First-principles data

PBEsol+DMFT run on V6IrAl (Pm-3) finished: coefficient of the T-linear term in the electronic heat capacity = 24.368 mJ/(mol K²)
PBEsol+DMFT run on YCrCo6 (P4/mmm) finished: coefficient of the T-linear term in the electronic heat capacity = 47.144 mJ/(mol K²)
PBEsol+DMFT run on RhNi3Cu4 (I4/mmm), P = 15 GPa finished: coefficient of the T-linear term in the electronic heat capacity = 60.824 mJ/(mol K²)
PBEsol+DMFT run on Ti2WSi6 (C222) finished: coefficient of the T-linear term in the electronic heat capacity = 5.859 mJ/(mol K²)
PBEsol+DMFT run on Fe7Ge (Fm-3m) finished: coefficient of the T-linear term in the electronic heat capacity = 181.44 mJ/(mol K²)
PBEsol+DMFT run on PdSn2 (Fm-3m) finished: coefficient of the T-linear term in the electronic heat capacity = 2.796 mJ/(mol K²); vs lab value: PdSn2 (I41/acd): Sommerfeld coefficient 5.13 mJ/(mol K²) (at low temperatures, from the heat capacity, on a single crystal)
PBEsol+DMFT run on PtRu3Al4 (P4/mmm) finished: coefficient of the T-linear term in the electronic heat capacity = 14.216 mJ/(mol K²)
PBEsol+DMFT run on Ni4AlGe3 (Im-3m) finished: coefficient of the T-linear term in the electronic heat capacity = 8.552 mJ/(mol K²)
PBEsol+DMFT run on VRhCo4 (F-43m) finished: coefficient of the T-linear term in the electronic heat capacity = 78.66 mJ/(mol K²)
PBEsol+DMFT run on Mg2Rh (I4/mmm) finished: coefficient of the T-linear term in the electronic heat capacity = 2.250 mJ/(mol K²)
PBEsol+DMFT run on CrMnAl2 (P4mm) finished: coefficient of the T-linear term in the electronic heat capacity = 4.132 mJ/(mol K²)
PBEsol+DMFT run on Rh6IrPt (P4/mmm) finished: coefficient of the T-linear term in the electronic heat capacity = 27.776 mJ/(mol K²)
PBEsol+DMFT run on 3R-niobium disulfide (NbS2) finished: coefficient of the T-linear term in the electronic heat capacity = 7.410 mJ/(mol K²); vs lab value: NbS2 (phase not stated): Sommerfeld coefficient 10.71 mJ/(mol K²)
PBEsol+DMFT run on perovskite YRuO3 finished: coefficient of the T-linear term in the electronic heat capacity = 57.50 mJ/(mol K²)
PBEsol+DMFT run on NdNi4Si (Cmmm) finished: coefficient of the T-linear term in the electronic heat capacity = 12.030 mJ/(mol K²)
PBEsol+DMFT run on Ca4FeNi2C5 (C2/m) (remark: not the ground state) finished: coefficient of the T-linear term in the electronic heat capacity = 47.33 mJ/(mol K²)
PBEsol+DMFT run on Zr5Rh4Co (P4/mmm) finished: coefficient of the T-linear term in the electronic heat capacity = 25.19 mJ/(mol K²)
PBEsol+DMFT run on HfNi2Te3 (C2/m), (001) surface, 7.1 Å film finished: coefficient of the T-linear term in the electronic heat capacity = 21.120 mJ/(mol K²)
PBEsol+DMFT run on BaPdSbO6 (P312), (11-20) surface, 7.9 Å film finished: coefficient of the T-linear term in the electronic heat capacity = 20.133 mJ/(mol K²)
PBEsol+DMFT run on VB4 (C2/m) finished: coefficient of the T-linear term in the electronic heat capacity = 4.450 mJ/(mol K²)
PBEsol+DMFT run on Fe2Ir3 (R-3m) finished: coefficient of the T-linear term in the electronic heat capacity = 58.25 mJ/(mol K²)
PBEsol+DMFT run on TiCo4Si3 (I4/mmm), at 9 GPa finished: coefficient of the T-linear term in the electronic heat capacity = 40.320 mJ/(mol K²)
PBEsol+DMFT run on V2MoMn, (110) film, about 8 Å thick, with Hf for the outermost Mn finished: coefficient of the T-linear term in the electronic heat capacity = 11.424 mJ/(mol K²)
PBEsol+DMFT run on Nb6CoRh (Pm-3) finished: coefficient of the T-linear term in the electronic heat capacity = 19.448 mJ/(mol K²)
PBEsol+DMFT run on MoBrCl3 (C2/m) finished: coefficient of the T-linear term in the electronic heat capacity = 14.975 mJ/(mol K²)
PBEsol+DMFT run on HfMoNb (I4mm) finished: coefficient of the T-linear term in the electronic heat capacity = 10.248 mJ/(mol K²)
PBEsol+DMFT run on MnCrAl (P4/nmm) finished: coefficient of the T-linear term in the electronic heat capacity = 7.440 mJ/(mol K²)
PBEsol+DMFT run on Ru3CoAgAl4 (Fmm2), +3.6% (001) biaxial strain finished: coefficient of the T-linear term in the electronic heat capacity = 36.585 mJ/(mol K²)
PBEsol+DMFT run on VCo4Ga3 (Cmmm), ordered Cmmm structure with 33% unlike-atom pairs finished: coefficient of the T-linear term in the electronic heat capacity = 38.616 mJ/(mol K²)
PBEsol+DMFT run on LiNaNb2Se6 (Pmm2) finished: coefficient of the T-linear term in the electronic heat capacity = 3.45 mJ/(mol K²)
PBEsol+DMFT run on Ru2Co5, slab model of the (0001) surface, t_film ≈ 14 Å, surface ∥ parent {111}_cubic, outermost Ru → Ir finished: coefficient of the T-linear term in the electronic heat capacity = 69.790 mJ/(mol K²)
PBEsol+DMFT run on Sr2MoRhO6 (R-3) finished: coefficient of the T-linear term in the electronic heat capacity = 37.78 mJ/(mol K²)